compound; space group; case; method; cell volume per atom [Å^3/atom]; measured
BaSrLaAlO5; P4/nmm; -; HSE06 hybrid DFT; 14.4; -
ordered Zr₀.₅Ti₀.₅O₂; Pmmm; -1.2% uniaxial strain along [010]; DFT (PBEsol); 11.5; -
ScRhAuZn; I-4m2; -; r2SCAN meta-GGA; 15.8; -
TiSnO₄; P2₁2₁2₁; -; DFT (PBEsol); 11.7; -
ZnGa2S4; P-42m; -; r2SCAN meta-GGA; 20.7; -
Ag₂NbO₃; P2₁/c; -; r2SCAN+rVV10; 13.1; -
Ca2Au; Cmce; -; PET-OMat-S (machine-learned potential); 34.5; -
MgZn4Se2Te3; R3m; +2% uniaxial strain along [11-20]; r2SCAN meta-GGA; 27.3; -
Er₃GaS₆; Cmc2₁; -; r2SCAN+rVV10; 21.9; volume = 21.75 Å³/atom (diffraction)
Na₂TlCeBr₆; R3; -; r2SCAN+U; 34.6; -
Sr₂ScMoO₆; P2₁/c; -; r2SCAN+U; 12.9; -
Li3OBr; P63/mmc; -; r2SCAN meta-GGA; 15.8; Li3OBr (Pm-3m): volume = 13.35 Å³/atom (diffraction)
Sr₂RhPtZn; Imm2; -; r2SCAN meta-GGA; 22.9; -
Zr3ScCd4; I4mm; -; OFR2; 21.4; -
Al4PAsSb2; Amm2; -; HSE03; 25.4; -
Rb₆MnInO₆; P2/m; -; r2SCAN+U; 22.1; -